{"compound": "Mg₄O₅Zn", "space_group": "I4/mmm, no. 139", "system": "6 GPa", "method": "HSE06+BSE", "binding energy of the first direct exciton [eV]": 0.462, "lowest bright exciton energy [eV]": 5.456, "n at 589 nm including e–h interaction": 1.859}
{"compound": "MgS₄Zn₃", "space_group": "I4̄2m, no. 121", "system": "selenium incorporated on the sulfur sublattice, 1 in every 16 substituted", "method": "DFT (r2SCAN)", "unit cell dimension a [Å]": 5.477, "c [Å]": 10.92, "avg. dopant–NN distance (4 neighbors) [Å]": 2.454, "change in average atomic volume [%]": 0.992}
{"compound": "Y2Mo2O7", "space_group": "I41/a", "method": "r2SCAN+U", "per-axis rms displacement of Y atoms from equilibrium at 298 K [Å]": 0.083, "per-axis rms displacement of Mo atoms from equilibrium at 298 K [Å]": 0.055, "per-axis rms displacement of O atoms from equilibrium at 298 K [Å]": 0.079}
{"compound": "cubic Ge(100) covered by hexagonal Ti(101̄1)", "method": "r2SCAN+rVV10", "shortest interatomic distance across the interface [Å]": 2.54, "interface dipole potential [eV]": -0.27}
{"compound": "NiPdTiZn", "space_group": "I4̄m2, no. 119", "method": "DFT (r2SCAN)", "magnitude of e²qQ/h at the Ni site [MHz]": 11.7, "highest nuclear quadrupole resonance frequency of nickel [MHz]": 5.84, "Pd-site Vzz [×10²¹ V/m²]": -3.45, "Pd-site field-gradient asymmetry parameter": 0.00, "magnitude of e²qQ/h at the Pd site [MHz]": 55.1, "highest nuclear quadrupole resonance frequency of palladium [MHz]": 16.5}
{"compound": "Mg₇Se₂Te₅", "space_group": "R3m, no. 160", "method": "DFT (r2SCAN)", "theoretical bandgap [eV]": 2.48}
{"compound": "HfRhPdAl", "space_group": "F-43m", "method": "DFT (r2SCAN)", "real part of the relative permittivity at 633 nm": 1.1, "imaginary part of the dielectric function at 633 nm": 8.6}
{"compound": "MgNi₄O₈", "space_group": "R3̄m, no. 166", "method": "Boltzmann equation in r2SCAN+U", "remark": "without scattering by spins", "ratio of maximum to minimum directional lattice thermal conductivity at room temperature from the Boltzmann transport equation with r2SCAN+U": 4.59, "smallest principal value of the lattice thermal conductivity tensor at room temperature from the Boltzmann transport equation with r²SCAN+U [W/m-K]": 9.68, "average lattice thermal conductivity at room temperature from the Boltzmann transport equation with r2SCAN+U [W/m-K]": 32.86}
{"compound": "O₈SrThV₂", "space_group": "I4̄, no. 82", "method": "r2SCAN+U", "density ρ [g/cm3]": 5.77, "E_compound − E_competing phases [meV per atom]": 15}
{"compound": "ZGP", "space_group": "P4̄m2, no. 115", "lab value": "ZnGeP2 (chalcopyrite, I-42d): Debye temperature 428 K (calorimetric, 0 K value, low-temperature specific heat)", "method": "DFT (r2SCAN)", "Pugh's ratio B/G": 1.54, "speed of sound (longitudinal) [km s⁻¹]": 6.15, "vt [km s⁻¹]": 3.63, "average elastic wave velocity vm [km s⁻¹]": 4.02, "characteristic Debye temperature Θ [K]": 442, "κph,min [W/m-K]": 1.0}
{"compound": "Au₃Mg", "space_group": "Pm3̄m, no. 221", "method": "DFT (r2SCAN)", "magnetization M [μB per atom]": 0.00}
{"compound": "S₅Sc₄Se", "space_group": "C2/m, no. 12", "method": "DFT (r2SCAN)", "rms displacement of Sc along the a axis at 298 K [Å]": 0.090, "root-mean-square displacement of scandium atoms along b at 298 K [Å]": 0.083, "u_rms of Sc along c at 298 K [Å]": 0.097, "rms displacement of Se along the a axis at 298 K [Å]": 0.081, "root-mean-square displacement of selenium atoms along b at 298 K [Å]": 0.076, "u_rms of Se along c at 298 K [Å]": 0.081}
{"compound": "Al₉Cu₂Y", "space_group": "I4₁/amd, no. 141", "method": "DFT (r2SCAN)", "ΔHf [eV atom⁻¹]": -0.17}
{"compound": "Ba₃Ru₂Sn₇", "space_group": "Cmmm, no. 65", "method": "DFT (r2SCAN)", "number of electrons in occupied 5p states per Ba atom": 6.0, "normalized first moment of the occupied Ba 5p projected density of states about EF [eV]": -13.42, "number of electrons in occupied 4d states per Ru atom": 7.6, "normalized first moment of the occupied Ru 4d projected density of states about EF [eV]": -1.98, "number of electrons in occupied 5s states per Sn atom": 1.6, "normalized first moment of the occupied Sn 5s projected density of states about EF [eV]": -7.12}
{"compound": "Pd₅Pt₅Zn₂", "space_group": "C2/m, no. 12", "method": "DFT (r2SCAN)", "ΔHf [eV atom⁻¹]": -0.25}
{"compound": "Sc3Sb2S", "space_group": "P-3m1", "system": "(11-20) surface, 3.9 Å film", "method": "DFT (r2SCAN)", "mean nearest-neighbor separation [Å]": 2.635, "z_max − z_min of the slab's atomic positions [Å]": 2.807, "minimum nearest-neighbour distance [Å]": 2.471}
{"compound": "GeLa₄SbSe₂", "space_group": "P2/m, no. 10", "method": "r2SCAN+rVV10", "ΔHf [eV atom⁻¹]": -1.80}
{"compound": "Al5As4Sb", "space_group": "Imm2", "method": "PET-OMAD-S (machine-learned potential)", "θD^el [K]": 343.2}
{"compound": "CdS₃Te₂Zn₄", "space_group": "R3m, no. 160", "system": "biaxially strained by -0.75% in the (112̄0) plane", "method": "hybrid DFT (HSE06)", "unit cell dimension a [Å]": 4.091, "c [Å]": 50.05, "density ρ [g/cm3]": 4.946, "mean nearest-neighbor separation [Å]": 2.413, "d_min(Zn–first shell) [Å]": 2.321, "maximum first-shell Zn–neighbour separation r_max [Å]": 2.642}
{"compound": "Mg3ZnV8O16", "space_group": "C2", "system": "at 600 K", "method": "r2SCAN+U", "κL along a in a single 100 nm grain [W/m-K]": 6.2, "intragranular κ_lat along the b axis (grain size 100 nm) [W/m-K]": 6.5, "lattice thermal conductivity κL of an individual 100 nm crystallite along the c axis [W/m-K]": 6.1}
{"compound": "AlLaZn₃", "space_group": "I4mm, no. 107", "method": "r2SCAN+SOC", "D(E) averaged from about 0.2 eV below to about 0.2 eV above EF [states/eV per atom]": 0.399}
{"compound": "NiAl(110) on N-ended Ta2N(11−21) (ε-Fe2N structure)", "method": "r2SCAN+rVV10", "work of separation W_sep [J/m^2]": 2.53, "work of adhesion (capped at twice the metal surface energy) [J/m^2]": 2.53, "Young–Dupré contact angle [degrees]": 74.5, "interlayer distance at the interface [Å]": 1.37}
{"compound": "amorphous As₂₂Ge₆Te₇₂", "method": "r2SCAN with HSE06's shift", "remark": "a learned potential made the glass", "refractive index at a wavelength of 1550 nm": 4.443}
{"compound": "CsTe2O6", "space_group": "R-3m", "system": "at 300 K", "method": "DFT (r2SCAN)", "frequency below which phonons contribute 50% of κL [cm^-1]": 72, "frequency below which phonons contribute 90% of κL [cm^-1]": 276}
{"compound": "sodium manganese dioxide", "space_group": "Pmmn, no. 59", "method": "r2SCAN+U", "dE_g/dP [meV/GPa]": -16.1, "theoretical ∂Eg/∂(ln V) [eV]": 1.55, "theoretical volume deformation potential of the minimum direct band gap [eV]": 1.49, "d(log moment)/d(log volume)": 0.17, "bulk modulus of elasticity [GPa]": 96.0}
{"compound": "molybdenum disulphide", "space_group": "P6̄m2, no. 187", "system": "2 GPa", "lab value": "MoS2 (2H, P63/mmc) at ambient pressure: hole mass 0.8 m_e (in the basal plane, 20 K, ARPES)", "method": "r2SCAN+rVV10", "hole effective mass (harmonic mean over directions) [mₑ]": 0.736, "median optical transition energy [eV]": 4.206}
{"compound": "GaNi₂V₂", "space_group": "Cmmm, no. 65", "method": "DFT (r2SCAN)", "density of states at the Fermi level [per eV per atom]": 0.64}
{"compound": "CuSbSe₃Sr", "space_group": "P2₁/m, no. 11", "method": "r2SCAN+rVV10", "shear modulus of elasticity [GPa]": 26.2, "elastic modulus [GPa]": 66.6, "Poisson coefficient": 0.27, "density ρ [g/cm3]": 5.58, "bulk modulus of elasticity [GPa]": 48.2, "elastic anisotropy index Aᵁ": 0.69}
{"compound": "Li2PbCeSe4", "space_group": "P2/m", "method": "DFT (r2SCAN)", "Ce–Se nearest-neighbor distance [Å]": 2.82, "Li–Se nearest-neighbor distance [Å]": 2.82, "Pb–Se nearest-neighbor distance [Å]": 3.02}
{"compound": "cubic Si(100) covered by hexagonal MoS₂(0001)", "method": "r2SCAN+rVV10", "work of separation W_sep [J/m^2]": 0.66, "shortest interatomic distance across the interface [Å]": 2.33, "interface dipole potential [eV]": 0.39}
{"compound": "Lu2MgCrO6", "space_group": "P-1", "method": "hybrid DFT (HSE06)", "theoretical bandgap [eV]": 2.61}
{"compound": "C2H8AgN2O4Re", "space_group": "P-1", "method": "r2SCAN+rVV10", "energy above the hull (EAH) [meV per atom]": 121, "cohesive energy [eV atom⁻¹]": 4.33, "density ρ [g/cm3]": 3.84, "formation enthalpy with spin-orbit coupling [eV atom⁻¹]": -0.647}